{"formula": "C6H11F6N2P", "sg": "P21/c, No. 14", "case": "at 2 GPa", "xc": "HSE06+D3(BJ)", "volume [Å^3/atom]": 8.5, "experiment": "C6H11F6N2P (P21/c) at ambient pressure: volume = 9.88 Å³/atom (173 K, diffraction)"}
{"formula": "MgHfZnGa", "sg": "Pmmm, No. 47", "xc": "PET-OMat-S (machine-learned potential)", "volume [Å^3/atom]": 17.8}
{"formula": "TiSiC2", "sg": "R3m", "case": "at 1.5 GPa", "xc": "DFT (r2SCAN)", "volume [Å^3/atom]": 11.6}
{"formula": "Ti4FeRh3", "sg": "P4/mmm, No. 123", "xc": "DFT (r2SCAN)", "volume [Å^3/atom]": 14.4}
{"formula": "PtTe2", "sg": "P-3m1, No. 164", "xc": "rev-vdW-DF2", "volume [Å^3/atom]": 25.1, "experiment": "volume = 24.43 Å³/atom (diffraction)"}
{"formula": "BaFeIrP2", "sg": "I-4m2", "xc": "DFT (r2SCAN)", "volume [Å^3/atom]": 19.6}
{"formula": "SrHgBr4", "sg": "I41/a, No. 88", "xc": "r2SCAN+rVV10", "volume [Å^3/atom]": 31.8}
{"formula": "Y6IrBr10", "sg": "P-1, No. 2", "xc": "r2SCAN+rVV10", "volume [Å^3/atom]": 30.9}
{"formula": "ordered Si0.5Sn0.5", "sg": "P-3m1, No. 164", "case": "+2% uniaxial strain along [11-20]", "xc": "SG4", "volume [Å^3/atom]": 26.9}
{"formula": "IrSF", "sg": "P3m1", "xc": "HSE06+D3", "volume [Å^3/atom]": 15.8}
{"formula": "L12 TiPd3", "sg": "Pm-3m, No. 221", "case": "-1.5% biaxial strain in the (111) plane", "xc": "hybrid DFT (HSE06)", "volume [Å^3/atom]": 14.4, "experiment": "unstrained TiPd3 (Pm-3m): volume = 13.94 Å³/atom (diffraction)"}
{"formula": "ScAl3N4", "sg": "Amm2", "case": "at 10 GPa", "xc": "PET-MAD-S 1.6 (machine-learned potential)", "volume [Å^3/atom]": 10.9}
{"formula": "ScHfTi2Sb2", "sg": "I4mm, No. 107", "xc": "DFT (r2SCAN)", "volume [Å^3/atom]": 20.6}
{"formula": "Sn2GeTe3", "sg": "C2/c, No. 15", "xc": "DFT (r2SCAN)", "volume [Å^3/atom]": 30.4}
{"formula": "Nowotny–Juza LiZnAs", "case": "+1% uniaxial strain along [110]", "xc": "SCAN+rVV10", "volume [Å^3/atom]": 17.0}
{"formula": "KMgCuSe2", "sg": "P2/c, No. 13", "xc": "r2SCAN+SOC", "volume [Å^3/atom]": 26.4}
{"formula": "Sr3Si2As4", "sg": "C2/c, No. 15", "xc": "r2SCAN+rVV10", "volume [Å^3/atom]": 26.7, "experiment": "volume = 26.78 Å³/atom (diffraction)"}
{"formula": "Hf6GaSi", "sg": "P-6m2, No. 187", "xc": "DFT (r2SCAN)", "volume [Å^3/atom]": 19.5}
{"formula": "Co0.233Ru0.767Ga", "sg": "Pm-3m, No. 221", "case": "disordered solid solution", "xc": "DFT (r2SCAN)", "volume [Å^3/atom]": 13.1}
{"formula": "Ag3Tl2BiO6", "sg": "C2/m, No. 12", "case": "-0.8% biaxial strain in the (100) plane", "xc": "DFT (r2SCAN)", "volume [Å^3/atom]": 16.9}
{"formula": "Ca2Ni3", "sg": "Immm, No. 71", "xc": "DFT (r2SCAN)", "volume [Å^3/atom]": 17.7}
{"formula": "β-GaS", "xc": "r2SCAN+D4", "volume [Å^3/atom]": 21.6, "experiment": "volume = 21.57 Å³/atom (diffraction)"}
{"formula": "W2Ru4IrPt", "sg": "Amm2, No. 38", "xc": "rev-vdW-DF2", "volume [Å^3/atom]": 14.3}
{"formula": "MgZn2N2", "sg": "C2/m, No. 12", "xc": "hybrid DFT (HSE06)", "volume [Å^3/atom]": 12.7}
{"formula": "V5Ru2Fe", "sg": "I4/mmm, No. 139", "xc": "DFT (r2SCAN)", "volume [Å^3/atom]": 12.8}
{"formula": "PtCuAl2", "sg": "P-6m2, No. 187", "xc": "MACE-MPA-0 (machine-learned potential)", "volume [Å^3/atom]": 14.6}
{"formula": "CsLiGeF6", "sg": "P312, No. 149", "xc": "DFT (PBEsol)", "volume [Å^3/atom]": 16.8}
{"formula": "Rh5SnAs", "sg": "P4/mmm", "xc": "DFT (r2SCAN)", "volume [Å^3/atom]": 15.3}
{"formula": "TaNbWMo", "sg": "P4mm, No. 99", "xc": "r2SCAN+SOC", "volume [Å^3/atom]": 16.7}
{"formula": "Mn3CoIr2Si6", "sg": "C2/m, No. 12", "xc": "MACE-MPA-0 (machine-learned potential)", "volume [Å^3/atom]": 11.4}
{"formula": "In2Ga3Al3P8", "sg": "P3m1", "xc": "PET-OMat-S (machine-learned potential)", "volume [Å^3/atom]": 22.2}
{"formula": "Ni6Pd2Pt", "sg": "P42/mnm", "xc": "DFT (r2SCAN)", "volume [Å^3/atom]": 12.2}